When LiLa2ThS5 in Cmc2_1 is calculated with DFT-r2SCAN, the average Bader volume of Li is 3.4 Å3, the average Bader volume of La is 21.4 Å3, the average Bader volume of Th is 21.4 Å3 and the average Bader volume of S is 28.2 Å3.
When MgMnCo2 in P4/mmm (under biaxial strain of -1.5% in the (001) plane) is calculated with PET-OMat-S (machine-learned potential), the wavenumber of the lowest-lying optical phonon at the Brillouin zone centre (negative if imaginary) is 192.3 cm^-1.
We ran r2SCAN+rVV10 on c-BN (110) covered by Nb3Al2C (110) and found that its shortest nearest-neighbor distance across the interface is 1.88 angstrom and its interface dipole is -0.99 eV.
When CuSb2 in Pnnm is calculated with DFT-r2SCAN, the Fermi-level density of states is 0.42 per eV per atom.
When Na4Sr2SiP4 in Cc is calculated with DFT-r2SCAN, the average QTAIM charge of Na is 0.82 e, the average QTAIM charge of Sr is 1.40 e, the average QTAIM charge of Si is 1.70 e and the average QTAIM charge of P is -1.95 e.
When Sr4ScTi3O12 in Im-3m is calculated with DFT-r2SCAN, the single-crystal elastic constant C11 is 331 GPa, the single-crystal elastic constant C12 is 93.6 GPa and the single-crystal elastic constant C44 is 97.8 GPa.
When TaIr2Cu in I4/mmm is calculated with revTPSS, the N(E) within ~0.2 eV of EF is 0.516 states/eV per atom and the mean Fermi velocity ⟨vF⟩ is 5.365 10⁵ m/s.
We ran SevenNet-l3i5 (machine-learned potential) on Na2InGaTe4 in Pmm2 and found that its E − E(I-42m ordering) is 3.049 meV per atom.
We ran DFT-HSE06 on Sc2TeSe2 in Immm and found that its calculated smallest direct gap is 2.11 eV, its theoretical density is 4.62 g/cc and its energy relative to the most stable decomposition products is 34 meV per atom.
When La3Rh7Ir2 in R-3m is calculated with DFT-r2SCAN, the Ir 5d orbital occupancy per atom is 7.9 and the centroid of the occupied Ir 5d PDOS (EF = 0) is -2.72 eV.
We ran r2SCAN + SOC on C13H8F2N4S in C2/c and found that its spin-orbit-induced spin splitting in the valence band is 0.00 meV, its k-linear spin-splitting coefficient of the valence band is 0.00 eV Å, its spin splitting of the conduction band is 0.00 meV and its spin-splitting parameter α of the conduction band is 0.00 eV Å.
When a neutral Au-on-Ti antisite in TiNbAu in P4/nmm (24-atom cell, from the pure elements) is calculated with DFT-PBEsol, the formation energy is 0.88 eV.
We ran DFT-r2SCAN on Fe4ZnAl in Cmcm and found that its magnetic moment is 1.68 μB/atom.
When Mn2Pd8S in P4/mmm is calculated with DFT-r2SCAN, the average QTAIM charge of Mn is 0.97 e, the average QTAIM charge of Pd is -0.20 e and the average QTAIM charge of S is -0.37 e.
We ran DFT-HSE06 on the Sb 3d5/2 level in BaMg2Sb2 in P-3m1 and found that its binding energy relative to the valence band maximum is 524.10 eV.
We ran r2SCAN + SOC on Cs2MnPo2 in Ibam and found that its Mn orbital magnetic moment (spin quantization axis along a) is 0.071 μ_B and its Mn orbital magnetic moment (spin quantization axis along b) is 0.069 μ_B.
We ran r2SCAN + SOC on mobile holes (h⁺) in SrPtGe in P2_13 (remark: The undoped crystal's own electrons and holes change the coefficient by 10 μV/K or more up to 10²¹ per cm³ at 300 K, up to 10²¹ at 600 K and up to 10²¹ at 900 K, and the second set's often at heavier doping and lower temperature too. Those values hang on the overlap, and on giving electrons and holes the same relaxation time. HSE06 gives these bands no gap) and found that its thermoelectric power at 600 K and a carrier density of 1e+18 cm⁻³ is 14 uV/K, its thermoelectric power at 600 K and a carrier density of 1e+19 cm⁻³ is 14 uV/K, its thermoelectric power at 600 K and a carrier density of 1e+20 cm⁻³ is 14 uV/K and its thermoelectric power at 600 K and a carrier density of 1e+21 cm⁻³ is 14 uV/K.
We ran DFT-r2SCAN on YCu2GaAl in Imm2 and found that its first-neighbor distance r(Cu–Ga) is 2.36 angstrom, its first-neighbor distance r(Cu–Al) is 2.42 angstrom, its closest Cu–Cu contact distance is 2.48 angstrom and its first-neighbor distance r(Y–Ga) is 3.07 angstrom.
When Sr3Mg7Ge4 in C2/m is calculated with DFT-r2SCAN, the reflectance at a wavelength of 450 nm is 53 %, the reflectance at a wavelength of 550 nm is 51 %, the reflectance at a wavelength of 633 nm is 50 % and the reflectance at a wavelength of 650 nm is 50 %.
When Sc3Ga2Al in P4/mmm is calculated with DFT-r2SCAN (remark: metallic, and in good metals electrons carry most of the heat), the ratio of bulk to shear moduli (K/G) is 2.16, the longitudinal sound velocity is 5.47 km/s, the transverse sound velocity is 2.93 km/s, the vm is 3.27 km/s, the θ_Debye is 366 K and the glass limit of κ_lat is 0.89 W/(m·K).
We ran DFT-r2SCAN on amorphous Ga0.6Si0.4O1.7 on 4H-SiC (remark: a learned potential made the glass) and found that its density of the insulating layer is 3.469 g/cc and its optical dielectric constant of the insulator is 2.606.
When LaZr3F15 in R3m is calculated with DFT-HSE06, the electronic dielectric constant is 2.34, the refraction index is 1.53, the birefringence δ is 0.001, the sub-bandgap reflectance is 0.044 and the optical polarizability is 20.3 Å³ per formula unit.
We ran r2SCAN + SOC on TiVF6 in R-3 and found that its anisotropy constant K is -0.018 MJ/m³, its MAE is -0.012 meV per magnetic atom and its μ₀M_spin is 0.32 T.
We ran r2SCAN+U on Ra2LaCu2CoO7 in Pmmm and found that its largest spin magnetic moment in an atom-centered sphere is 1.70 μ_B.
When Ca2Y2AgAuTe6 in Amm2 (under biaxial strain of +2% in the (001) plane) is calculated with DFT-PBEsol (remark: doubtful), the mean electronic dielectric constant ε∞ is 11.08 and the long-wavelength index of refraction (isotropic average) is 3.328.
We ran DFT-r2SCAN on ordered MgSi0.5Ge0.5O3 in P1 (uniaxial [001] strain of -0.75%) and found that its lattice parameter a is 2.886 angstrom, its unit cell dimension b is 5.795 angstrom, its unit cell dimension c is 6.684 angstrom, its theoretical density is 3.808 g/cc, its mean nearest-neighbor separation is 1.769 angstrom and its minimum distance from Mg to its nearest neighbors is 1.823 angstrom.
When ordered Mg0.75Hg0.25O in Pmn2_1 (evaluated at temperature T = 600 K) is calculated with DFT-r2SCAN, the 100 × F_cubic/F_harmonic at classical thermal displacements is 30, the percentage share of four-phonon interactions in the scattering of heat-conducting phonons is 22 and the wave-like tunneling share of κL in percent is 11.
We ran DFT-PBEsol on a neutral F vacancy (4-fold site) in Fr3LuF6 in I4/m (30-atom cell) and found that its total spin moment per cell is 0.926 μ_B and its max. atomic spin moment ms is 0.032 μ_B.
When Sc2RuSi2 in C2/m is calculated with DFT-r2SCAN, the resistivity ρ at 300 K is 110.0 uOhm cm.
We ran DFT-r2SCAN on Zn2TiO4 in C2/m and found that its single-crystal elastic constant C11 is 132 GPa, its single-crystal elastic constant C12 is 42.0 GPa, its single-crystal elastic constant C13 is 92.2 GPa, its single-crystal elastic constant C22 is 289 GPa, its single-crystal elastic constant C23 is 100 GPa and its single-crystal elastic constant C33 is 209 GPa.
As measured, Sr2ErRuO6 (P21/c) has an ordered moment of 4.59 μB (powder, for Er, 4.2 K, neutron diffraction). We ran DFT-r2SCAN on Sr2ErRuO6 double perovskite (remark: 4f moments left out) and found that its max. atomic moment is 1.59 μ_B, its μ_0M_s is 0.00 T and its FM stabilisation energy against the most favourable competing order is -39 meV per magnetic atom.
We ran r2SCAN+rVV10 shifted to the HSE06 gap on ordered In0.5Ga0.5As in I-42d and found that its calculated optical absorption onset relative to Eg is 0.07 eV, its lowest photon energy with direct absorption coefficient α_dir ≥ 10 μm⁻¹ is 2.35 eV, its direct optical absorption coefficient α at λ = 589 nm is 7.1 per μm and its ideal solar conversion efficiency of a 0.5 micron thick PV cell without phonon-assisted absorption is 26.0 %.